Simulation summary

1. hexagonal TbAuSi (P63mc): r²SCAN volume 21 Å³ per atom
2. orthorhombic CsAgO (Cmcm): r²SCAN volume 30 Å³ per atom; vs observed: CsAgO (I4/m): volume 27.01 Å³/atom (diffraction)
3. trigonal MoO3 (P31m): r²SCAN volume 15 Å³ per atom; vs observed: MoO3 (Pnma): volume 12.69 Å³/atom (diffraction)
4. RbK3Cl4 (I4/m): r2SCAN+rVV10 volume 33 Å³ per atom
5. rhombohedral RbLaS2 (R-3m), -1.2% biaxial strain parallel to (10-10): r²SCAN volume 30 Å³ per atom; vs observed: unstrained RbLaS2 (R-3m): volume 30.54 Å³/atom (293 K, diffraction)
6. V2ReO6 (P42/mnm): r²SCAN volume 10 Å³ per atom
7. NaO3 (Imm2): r²SCAN volume 13 Å³ per atom; vs observed: volume 13.33 Å³/atom (diffraction)
8. Mg5In (R32): r²SCAN volume 22 Å³ per atom
9. antiperovskite La3AlC: r2SCAN+rVV10 volume 28 Å³ per atom
10. MgGeI4 (P21/m): r2SCAN+rVV10 volume 35 Å³ per atom
11. MgNbPt (F-43m): PBE volume 20 Å³ per atom
12. tetragonal Hg2TeS (P-4m2): LDA volume 29 Å³ per atom
13. trigonal Mo2Se3Te (P3m1), P3m1 chemical order, 24% hetero-pairs: PET-OMat-S+D3(BJ) (machine-learned potential) volume 21 Å³ per atom
14. alpha-Hf, +1% biaxial strain parallel to (0001): AM05 volume 22 Å³ per atom; vs observed: unstrained Hf (P63/mmc): volume 22.35 Å³/atom (diffraction)
15. orthorhombic BaTaO2N (Ima2): r²SCAN volume 14 Å³ per atom
16. zinc blende GaP (F-43m): LDA+SOC volume 20 Å³ per atom; vs observed: volume 20.24 Å³/atom (diffraction)
17. rhombohedral Bi2GeTe4 (R-3m): r²SCAN volume 34 Å³ per atom; vs observed: volume 29.61 Å³/atom (diffraction)
18. trigonal HgSb2O6 (P-31m): r²SCAN volume 13 Å³ per atom
19. Cr3Si-type Nb3Os: r²SCAN volume 17 Å³ per atom; vs observed: volume 16.93 Å³/atom (diffraction)
20. fluorite-type CoSi2 (Fm-3m), +1% uniaxial strain along [110]: LDA volume 12 Å³ per atom; vs observed: unstrained CoSi2 (Fm-3m): volume 12.87 Å³/atom (diffraction)
21. rhombohedral KAgF6 (R-3): r²SCAN volume 14 Å³ per atom
22. B2NAs (P-4m2), +3% uniaxial strain along [110]: PET-OMat-S (machine-learned potential) volume 10 Å³ per atom
23. P-phase Cu2MoS4: r2SCAN+rVV10 volume 21 Å³ per atom
24. orthorhombic Tl2SrO4 (Pnma): HSE06 volume 14 Å³ per atom; vs observed: volume 14.27 Å³/atom (diffraction)